Compound & Symmetry & System & Method & Remark & Result & experiment \\
\hline
hexagonal Ba2GaZn3 & P6/mmm, #191 & - & r2SCAN & - & mass density 5.22 g/cm3; energy relative to the most stable decomposition products 54 meV atom⁻¹; cohesive energy of the solid 2.16 eV per atom; total DOS at the Fermi energy 0.90 per eV per atom & - \\
cubic IrPS & P213, #198 & - & r2SCAN & - & mass density 9.31 g/cm3; energy relative to the most stable decomposition products 14 meV atom⁻¹; cohesive energy of the solid 5.36 eV per atom & IrPS (pyrite type): density 9.4 g/cm³ (298 K, X-ray density) \\
hexagonal BCoRe & P-62m, #189 & - & r2SCAN & - & atomic volume 9.9 A^3/atom & BCoRe (Pnma): volume 9.94 Å³/atom (diffraction) \\
trigonal BeO4S & P3121, #152 & - & G0W0 with the Bethe-Salpeter equation (from r2SCAN) & estimated for the indirect exciton, with the direct one at 9.58 eV & theoretical optical energy gap from BSE on top of G0W0 9.39 eV & - \\
EuZnH4 & P21/m & - & r2SCAN & - & largest local moment 6.64 Bohr magnetons; saturation magnetic polarisation Js 1.22 T; energy gain of the FM state over the most stable alternative spin configuration 6 meV per magnetic atom & - \\
orthorhombic Cl2O5W2 & Cmm2, #35 & - & r2SCAN+D4 & - & mass density 5.14 g/cm3; energy relative to the most stable decomposition products 22 meV atom⁻¹ & - \\
rhombohedral In4PbSi & R3m, #160 & - & PBEsol & - & theoretical electronic band gap 0.00 eV & - \\
cubic BaCd3O4 & Pm-3m, #221 & - & PBEsol & doubtful & DOS near EF (about ±0.4 eV) 0.116 states/eV per atom & - \\
rhombohedral Ga2MgN2 & R-3m, #166 & - & HSE06 & - & atomic volume 11.6 A^3/atom & - \\
BaHfN2 & P63/mmc & - & HSE06 & - & theoretical direct band gap 1.31 eV & BaHfN2 (P4/nmm): smallest direct gap 2.18 eV (298 K, diffuse reflectance) \\
LaNi2 & I4/mmm & - & PBE & - & mass density 7.54 g/cm3; energy relative to the most stable decomposition products 60 meV atom⁻¹; cohesive energy of the solid 4.86 eV per atom; total DOS at the Fermi energy 0.60 per eV per atom & - \\
orthorhombic C2NZr3 & Immm, #71 & - & rev-vdW-DF2 & doubtful: it includes the strain energy of another functional's geometry & mixing enthalpy with respect to Fm-3m ZrN and Fm-3m ZrC -47.77 meV atom⁻¹ & - \\
hexagonal C2MoZr & P-6m2, #187 & - & PET-OMAD-S (machine-learned potential) & - & atomic volume 11.2 A^3/atom & - \\
ZrCuSiAs-type AsLaMnO & - & - & r2SCAN & - & largest local moment 3.91 Bohr magnetons; saturation magnetic polarisation Js 0.00 T; energy gain of the FM state over the most stable alternative spin configuration -475 meV per magnetic atom & ordered moment 3.34 μB (tetragonal, powder, for Mn, 2 K, neutron diffraction) \\
Ti6Sn2C5 & P-3m1 & - & r2SCAN & - & E_form -0.82 eV per atom & - \\
In2Zr(BO3)2 & R-3 & - & HSE06 & - & theoretical direct band gap 3.64 eV; mass density 4.15 g/cm3; energy relative to the most stable decomposition products 69 meV atom⁻¹ & - \\
tetragonal CoPTa4 & P4/mcc, #124 & - & r2SCAN & - & E_form -0.48 eV per atom & - \\
tetragonal Cs2Po & P42/mnm, #136 & - & r2SCAN+rVV10 & - & atomic volume 74.7 A^3/atom & - \\
zincblende BP & F-43m, #216 & -3% isotropic strain within the (111) plane & PBEsol & - & electron effective mass 0.34 m0 & unstrained BP (zincblende, F-43m): electron mass 0.67 m_e (300 K) \\
tetragonal Be4N4U & I4/m, #87 & - & the free ion's multiplets & - & effective magnetic moment of the free f ion at 300 K 3.7 Bohr magnetons & - \\
otavite (CdCO3) & R-3c & -0.75% uniaxial strain along [0001] & PBEsol & - & lowest zone-centre optic mode frequency (negative when imaginary) 85.36 cm-1; average lattice thermal conductivity at 300 K 4.044 W/(m·K); lattice thermal conductivity parallel to c (300 K) 3.854 W/(m·K); average κL at 300 K (isotopically pure) 4.082 W/(m·K) & - \\
orthorhombic CrLu2O6 & Ccce, #68 & - & HSE06 & - & theoretical electronic band gap 2.54 eV & - \\
Fe2NiNO & I4mm & -2.4% biaxial strain in the (100) plane, other dimensions held & PBE & - & magnetization M 1.32 μB per atom & - \\
tetragonal CaCuS2 & P4/mmm, #123 & - & PW91 & doubtful & DOS near EF (about ±0.2 eV) 0.253 states/eV per atom & - \\